DFT results

r2SCAN run on monoclinic O8P2RhSr (C2/m) finished: electric field gradient Vzz at Sr = -9.29 ×10²¹ V/m², asymmetry parameter η of the Sr EFG tensor = 0.22, Sr quadrupolar coupling constant CQ (absolute value) = 68.5 MHz, highest NQR transition frequency for Sr = 11.4 MHz, electric field gradient Vzz at Rh = -15.0 ×10²¹ V/m², asymmetry parameter η of the Rh EFG tensor = 0.62
r2SCAN with spin–orbit coupling run on orthorhombic BaMgSb2Sn (Cmc21) (remark: The undoped crystal's own electrons and holes change the coefficient by 10 μV/K or more up to 10²¹ per cm³ at 300 K, up to 10²¹ at 600 K and up to 10²¹ at 900 K, and the second set's often at heavier doping and lower temperature too. Those values, of which some even have their sign reversed, hang on the overlap, and on giving electrons and holes the same relaxation time. r2SCAN can close a real gap. HSE06 gives these bands no gap) finished: undoped electrical conductivity over relaxation time along the c axis at room temperature = 37 ×10¹⁸ per Ω m s, undoped electrical conductivity over relaxation time along the c axis at 600 K = 38 ×10¹⁸ per Ω m s, undoped electrical conductivity over relaxation time along the c axis at 900 K = 39 ×10¹⁸ per Ω m s
r2SCAN+rVV10 with HSE06 band edges run on Cd2Ge2As3P (C2), O on As's site, site 4c at 0.25 0.26 0.72, in the growth that favours it most (remark: further charges may be stable) finished: formation energy (charge +1, Fermi level at VBM) = 1.68 eV, formation energy (charge 0, Fermi level at VBM) = 2.10 eV, formation energy (charge -1, Fermi level at VBM) = 2.46 eV
r2SCAN with spin–orbit coupling run on GaTaO4 (Cmmm) finished: spin splitting ΔEVB = 0.00 meV, k-linear spin-splitting coefficient of the valence band = 0.00 eV Å, conduction-band spin splitting = 0.00 meV, conduction-band spin-splitting coefficient α = 0.00 eV Å
r2SCAN+D4 run on tetragonal CuLa2LiO2S2 (P-4m2), (100) plane strained biaxially by -0.8% finished: lowest zone-centre optic mode frequency (negative when imaginary) = 75.23 cm⁻¹, direction-averaged optical dielectric constant = 5.821, mean long-wavelength refractive index = 2.413
r2SCAN run on monoclinic CuO4U (P21/c) finished: Pugh ratio (K/G) = 2.57, speed of longitudinal sound waves = 4.84 km/s, shear wave velocity = 2.45 km/s, mean sound speed = 2.74 km/s, Debye temperature TD = 346 K, minimum lattice thermal conductivity κ_min = 0.97 W m⁻¹ K⁻¹
r2SCAN run on monoclinic Ag2AlBa2 (C2/c) finished: electric field gradient Vzz at Al = -0.23 ×10²¹ V/m², asymmetry parameter η of the Al EFG tensor = 0.16, Al quadrupolar coupling constant CQ (absolute value) = 0.830 MHz, highest NQR transition frequency for Al = 0.248 MHz
r2SCAN+U run on delafossite CoPdO2 (R-3m) finished: temperature derivative of thermal pressure in the a direction at room temperature = 3.7 MPa/K, thermal pressure slope ∂Pth/∂T along b at room temperature = 3.7 MPa/K, thermal pressure slope ∂Pth/∂T along c at room temperature = 4.1 MPa/K
r2SCAN with spin–orbit coupling run on monoclinic HfO2 (P21/c) finished: spin splitting ΔEVB = 0.00 meV, k-linear spin-splitting coefficient of the valence band = 0.00 eV Å, conduction-band spin splitting = 0.00 meV, conduction-band spin-splitting coefficient α = 0.00 eV Å
r2SCAN+U run on aeschynite-type CrO6WY finished: maximum local spin magnetic moment μ_spin within a sphere = 2.38 μB, avg. spin splitting (VBM − 1 eV to VBM) = 0.003 eV, mean spin-splitting energy over the first 1 eV of the unoccupied bands = 0.007 eV, energy difference E_non-AM − EAM between the most stable non-altermagnetic and altermagnetic orders = 0.8 meV per magnetic atom
HSE06+D3 run on rhombohedral GaS (R-3m), P = 1 GPa finished: length of lattice vector a = 3.569 Å, length of lattice vector c = 23.02 Å, mass density = 3.992 g/cm3, average nearest-neighbour interatomic distance = 2.320 Å, shortest center-to-vertex distance in the Ga coordination polyhedron = 2.320 Å, longest Ga–neighbour distance in the first coordination sphere = 2.438 Å; vs measured: GaS (3-layer polytype, R-3m) at ambient pressure: a = 3.605, c = 23.45 Å (powder X-ray diffraction); GaS (hexagonal, P63/mmc) at ambient pressure: density = 3.75 g/cm³
HSE06 run on MgSn(SO4)3 (R3c) finished: calculated Eg (direct) = 4.60 eV, calculated fundamental gap including spin–orbit effects = 4.60 eV, calculated lowest direct bandgap including spin-orbit interaction = 4.60 eV
PBEsol run on KNaBi2Ti4O12 (Amm2) (remark: doubtful: it relaxed to a cell whose proportions differ from the given one's by over 8%) finished: atomic volume = 12 Å^3/atom
r2SCAN+rVV10 run on monoclinic C13H24OS2 (P21) finished: 46 component of the elastic stiffness tensor in Voigt notation = 1.5 GPa
r2SCAN shifted to the HSE06 gap run on orthorhombic InO4V (Pnc2) finished: na(589 nm) = 2.48, n (E ∥ b, λ = 589 nm) = 2.48, index of refraction for c-polarized light (589 nm) = 2.25
r2SCAN run on hexagonal ScSe (P63/mmc) finished: electric field gradient Vzz at Sc = -0.93 ×10²¹ V/m², asymmetry parameter η of the Sc EFG tensor = 0.00, Sc quadrupolar coupling constant CQ (absolute value) = 4.95 MHz, highest NQR transition frequency for Sc = 1.06 MHz
r2SCAN+U shifted to the HSE06 gap run on monoclinic Li4MnO6Pt (C2) finished: refractive index n (λ → ∞) = 2.25, electronic part of the relative permittivity (εel) = 5.05, n(589 nm) = 2.35, birefringence in the long-wavelength limit = 0.172, optical birefringence at 589 nm = 0.203, Abbe's number = 16
r2SCAN+U run on layered Li2MnO3 (C2/m), at a temperature of 300 K finished: median mean free path of heat-carrying phonons = 28 nm, κ-weighted median phonon speed = 5.1 km/s, median phonon lifetime (heat-carrying modes) = 5.0 ps
HSE06 with spin–orbit coupling run on triclinic FKO4SSn (P-1), n-type carriers finished: Seebeck coefficient at room temperature and a carrier concentration of 1e+18 cm⁻³ = -616 uV/K, Seebeck coefficient at room temperature and a carrier concentration of 1e+19 cm⁻³ = -419 uV/K, Seebeck coefficient at room temperature and a carrier concentration of 1e+20 cm⁻³ = -236 uV/K, Seebeck coefficient at room temperature and a carrier concentration of 1e+21 cm⁻³ = -96 uV/K
r2SCAN run on orthorhombic B3CNb3 (Cmcm) finished: atomic volume = 10 Å^3/atom; vs measured: volume = 10.47 Å³/atom (diffraction)
HSE06 run on amorphous aluminum-hafnium-oxygen (25 at.% Al, 12.5 at.% Hf and 62.5 at.% O), Ti dopant on an Al site, averaged over sites (remark: this method missed its lab check; a learned potential made the glass; only 1 of 6 sites gave a value) finished: Et − EV, vertical transition 0 → -1 = 6.08 eV, EC − Et, vertical transition 0 → -1 = -0.19 eV
PBEsol+DMFT run on 1T-PdTe2 finished: calculated bandgap = 0.0 eV; vs measured: band gap = 0 eV (C6, a metal, no gap)
HSE06@PBE run on RbTe (Pbam), +2.4% uniaxial strain along [100], other dimensions held finished: calculated bandgap = 1.6 eV
r2SCAN+rVV10 run on orthorhombic ISTm (Pmmn) finished: shortest Tm–S distance = 2.66 Å, shortest Tm–I distance = 2.98 Å